Crystal  Symmetry  Case  Theory  Remark  Result  experiment
(100) Cd4MgSe5 surface  I-4, #82  14.4 Å film  GGA-PBEsol  -  CBM depth below vacuum 4.92 eV  -
Hg3MgSeTe3  Cm, #8  -  MACE-MPA-0+D3(BJ) (machine-learned potential)  -  enthalpy of formation -0.28 eV atom⁻¹  -
Cd4NaAs3  R-3m, #166  -  r²SCAN  -  density ρ 5.88 g cm⁻³; formation energy with respect to competing phases -9 meV atom⁻¹; Fermi-level density of states 0.01 per eV per atom  -
ThTi2O6 (thorium titanate)  C2/c, #15  p-type transport  HSE06 with spin–orbit coupling  -  600 K Seebeck coefficient when doped to 1e+18 carriers per cubic centimeter 804 μV K⁻¹; 600 K Seebeck coefficient when doped to 1e+19 carriers per cubic centimeter 606 μV K⁻¹; 600 K Seebeck coefficient when doped to 1e+20 carriers per cubic centimeter 408 μV K⁻¹; 600 K Seebeck coefficient when doped to 1e+21 carriers per cubic centimeter 212 μV K⁻¹  -
ZnCd5MgTe7  R3m, #160  -2% uniaxial strain along [11-20]  r²SCAN  -  avg. transverse strain εT 0.654 %  -
Ga2Sc2Te  R-3m, #166  -  r²SCAN  -  reflectance at a wavelength of 450 nm 43 %; reflectance at a wavelength of 550 nm 52 %; reflectance at a wavelength of 633 nm 48 %; reflectance at a wavelength of 650 nm 48 %  -
Ra2YWO6  R-3m  -  r²SCAN+U  -  calculated direct gap Eg^dir 1.42 eV; calculated energy gap including spin-orbit interaction 1.03 eV  -
CuYbPbSe3  Pnma, #62  -  r²SCAN  -  first-neighbor distance r(Cu–Se) 2.42 Å; first-neighbor distance r(Yb–Se) 2.84 Å; first-neighbor distance r(Pb–Se) 3.10 Å  -
GaZnNi  Amm2, #38  -  r²SCAN  -  ρλ along the worst axis 13.3 ×10⁻¹⁶ Ω m²  -
Zn2SnGeP4  I-4  -  r²SCAN with spin–orbit coupling  -  intrinsic Seebeck coefficient at 900 K with DOS scattering -312 μV K⁻¹  -
(001) ZnAu4Hf surface  C2/m, #12  a half layer of Zn termination above Au  r²SCAN  -  surface energy γ 1.04 J/m2  -
Sr2SeI2  P-3m1, #164  -  PET-OMat-S+D3(BJ) (machine-learned potential)  without LO-TO splitting  highest-frequency Γ mode without LO–TO splitting 167 cm⁻¹  -
PdPtSi2  Pmc21  -  BEEF-vdW  -  average DOS within approximately ±0.2 eV of the Fermi level 0.291 states/eV per atom  -
Rh6MgP4  P-6m2, #187  -  r²SCAN  -  rhodium 4d density of states at the Fermi energy per eV per rhodium atom 0.50; phosphorus 3p density of states at the Fermi energy per eV per phosphorus atom 0.24  -
RbLi2AcBi2  P-3m1  (11-20) surface, 4.9 Å film  GGA-PBEsol  -  surface energy γ 0.51 J/m2  -
Cu2NiSiO5  C2/m  -  r²SCAN+U  -  density ρ 4.69 g cm⁻³; formation energy with respect to competing phases 78 meV atom⁻¹  -
CaGeO3 wollastonite  P-1  holes  HSE06 with spin–orbit coupling  The holes are so heavy that they may hop rather than move in bands, which the calculation assumes  900 K Seebeck coefficient when doped to 1e+18 carriers per cubic centimeter 827 μV K⁻¹; 900 K Seebeck coefficient when doped to 1e+19 carriers per cubic centimeter 629 μV K⁻¹; 900 K Seebeck coefficient when doped to 1e+20 carriers per cubic centimeter 431 μV K⁻¹; 900 K Seebeck coefficient when doped to 1e+21 carriers per cubic centimeter 234 μV K⁻¹  -
RuMn5Ta6  Immm, #71  -  r²SCAN  -  reflectance at a wavelength of 450 nm 59 %; reflectance at a wavelength of 550 nm 59 %; reflectance at a wavelength of 633 nm 57 %; reflectance at a wavelength of 650 nm 57 %  -
BaB2S4  Cc, #9  p-type transport  r²SCAN with spin–orbit coupling  -  600 K Seebeck coefficient when doped to 1e+18 carriers per cubic centimeter 780 μV K⁻¹; 600 K Seebeck coefficient when doped to 1e+19 carriers per cubic centimeter 582 μV K⁻¹; 600 K Seebeck coefficient when doped to 1e+20 carriers per cubic centimeter 384 μV K⁻¹; 600 K Seebeck coefficient when doped to 1e+21 carriers per cubic centimeter 189 μV K⁻¹  -
K2InP2S7  C2/m  -  HSE  -  ε_inf 4.08; refractive index n 2.02; birefringence 0.254; reflectance in the transparent region below the gap 0.114; electronic polarizability volume 36.8 Å³ per formula unit  -
CsAlSeS  Ama2  -0.5% uniaxial strain along [001]  GGA-PBEsol  -  lowest ω_opt(Γ) (< 0 if imaginary) 28.33 cm⁻¹; average ε∞ 3.547; polarization-averaged long-wavelength refractive index 1.883  -
NiPtAs2  P-3m1  -  GGA-PBEsol  -  cell volume per atom 15.6 Å³ per atom  -
C11H9ClN2  P-1, #2  -  r²SCAN+rVV10  -  electric field gradient Vzz at Cl 34.3 ×10²¹ V/m²; EFG asymmetry (Cl) 0.10; size of the Cl NMR quadrupolar coupling CQ 67.7 MHz; highest Cl NQR frequency 33.9 MHz  -
PtPdCr6N2  Fm-3m, #225  +4.5% shear strain between [001] and [110]  optB88-vdW  -  magnetization M 0.00 μ_B/atom  -
Ga2CuPt2La  Cmmm, #65  -  r²SCAN  -  interband part of Im ε(ω) at a photon energy of 3 eV 7.6; interband part of Im ε(ω) at a photon energy of 5 eV 9.6  -
ZnCu2AsS4  I-42m, #121  -  r²SCAN  -  shear modulus 15.6 GPa; E 43.8 GPa; negative ratio of transverse to axial strain 0.40; density ρ 4.26 g cm⁻³; B 76.0 GPa; A^U 0.08  -
HfCu2Te3  C2/m, #12  negative charge carriers (e⁻)  r²SCAN with spin–orbit coupling  The undoped crystal's own electrons and holes change the coefficient by 10 μV/K or more up to 10¹⁹ per cm³ at 300 K, up to 10²⁰ at 600 K and up to 10²⁰ at 900 K, and the second set's often at heavier doping and lower temperature too. Those values, of which some even have their sign reversed, hang on the gap, and on giving electrons and holes the same relaxation time. r2SCAN usually makes a gap too narrow. HSE06 gives these bands a gap of 0.41 eV  300 K Seebeck coefficient when doped to 1e+19 carriers per cubic centimeter -270 μV K⁻¹; 300 K Seebeck coefficient when doped to 1e+20 carriers per cubic centimeter -142 μV K⁻¹  -
ZnSnO3 (zinc metastannate)  Pnc2, #30  (010) surface plane, 3.9 Å film  GGA-PBEsol  -  calculated Eg^dir 0.862 eV  bulk ZnSnO3 (R-3): optical gap = 3.7 eV (at an unstated temperature, by optical absorption)
single-layer SnSe/Ti3C2Cl2  -  -  r²SCAN+rVV10 with HSE06 band edges  this method failed a lab check: a barrier's change between two contacts, against spectra  n-type Schottky barrier height 1.27 eV; p-type Schottky barrier height 0.275 eV  -
T-type ytterbium sesquisulfide  -  -  r²SCAN+rVV10  -  calculated energy gap including spin-orbit interaction 0.00 eV  Yb2S3 (cubic): band gap = 2.38 eV
BaTe(100) on top of Ca4As2O(001)  -  -  r²SCAN+rVV10 with HSE06 band edges  -  band offset VBM(BaTe) − VBM(Ca4As2O) -0.79 eV; band offset CBM(BaTe) − CBM(Ca4As2O) -0.61 eV  -
Hg2PbRb2Te4  C2/m, #12  -  r²SCAN+rVV10 shifted to the HSE06 gap  -  long-wavelength refractive index 2.93; ε_inf 8.58; index of refraction n for 589 nm light 3.49; static electronic birefringence 0.216; birefringence (λ = 589 nm) 0.514; photon energy at which the direct absorption coefficient reaches 1 μm⁻¹ 1.52 eV  -